[PET-MAD, anharmonic (SCPH), at 300 K, on a structure that the potential relaxed and DFT didn't] Ca2Ti3O8 (C2/m), temperature: 300: equilibrium volume at room temperature (SCPH, MLIP) = 12.42 Å3/atom, lattice vibrational entropy at room temperature (SCPH, ML force field) = 220 J/(mol K)
[PET-OMAD, anharmonic (SCPH), at 300 K, on a structure that the potential relaxed and DFT didn't] RbSbTe2 (R-3m), temperature: 300: equilibrium volume at room temperature (SCPH, MLIP) = 37.27 Å3/atom, lattice vibrational entropy at room temperature (SCPH, ML force field) = 204.8 J/(mol K)
[PET-OMAD, anharmonic (SCPH), at 300 K, on a structure that the potential relaxed and DFT didn't] Y2O2Se (P-3m1), temperature: 300: equilibrium volume at room temperature (SCPH, MLIP) = 17.03 Å3/atom, lattice vibrational entropy at room temperature (SCPH, ML force field) = 124.0 J/(mol K)
[PET-MAD, anharmonic (SCPH), at 300 K, on a structure that the potential relaxed and DFT didn't] Na2Sb(AsF6)F6 (P312), temperature: 300: equilibrium volume at room temperature (SCPH, MLIP) = 14.31 Å3/atom, lattice vibrational entropy at room temperature (SCPH, ML force field) = 395 J/(mol K)
[PET-OMat, anharmonic (SCPH), at 300 K, on a structure that the potential relaxed and DFT didn't] UNpSe5 (P42mc), temperature: 300: equilibrium volume at room temperature (SCPH, MLIP) = 23.39 Å3/atom, lattice vibrational entropy at room temperature (SCPH, ML force field) = 298.2 J/(mol K)
[PET-OMAD, anharmonic (SCPH), at 300 K (on a structure that the potential relaxed and DFT didn't)] NaAg2BiCl6 (R-3), temperature: 300: equilibrium volume at room temperature (SCPH, MLIP) = 27.05 Å3/atom, lattice vibrational entropy at room temperature (SCPH, ML force field) = 448 J/(mol K)
[PET-OMAD, anharmonic (SCPH), at 300 K (on a structure that the potential relaxed and DFT didn't)] AgPbI3 (R3c), temperature: 300: equilibrium volume at room temperature (SCPH, MLIP) = 37.09 Å3/atom, lattice vibrational entropy at room temperature (SCPH, ML force field) = 292.0 J/(mol K)
[PET-OMat, anharmonic (SCPH), at 300 K, on a structure that the potential relaxed and DFT didn't] tetragonal ZrOS (P4/nmm), temperature: 300: equilibrium volume at room temperature (SCPH, MLIP) = 14.08 Å3/atom, lattice vibrational entropy at room temperature (SCPH, ML force field) = 62.4 J/(mol K) [experimental value: ZrOS (P213): volume = 15.40 Å³/atom (diffraction)]
[PET-MAD, anharmonic (SCPH), at 300 K (on a structure that the potential relaxed and DFT didn't)] rock-salt SrO, temperature: 300: equilibrium volume at room temperature (SCPH, MLIP) = 17.44 Å3/atom, lattice vibrational entropy at room temperature (SCPH, ML force field) = 54.6 J/(mol K) [experimental value: volume = 14.99 Å³/atom (diffraction), standard entropy = 54.9 J/(mol K) (298 K)]
[PET-MAD, anharmonic (SCPH), at 300 K, on a structure that the potential relaxed and DFT didn't] monoclinic GaAlO3 (C2/m), temperature: 300: equilibrium volume at room temperature (SCPH, MLIP) = 9.95 Å3/atom, lattice vibrational entropy at room temperature (SCPH, ML force field) = 70.0 J/(mol K)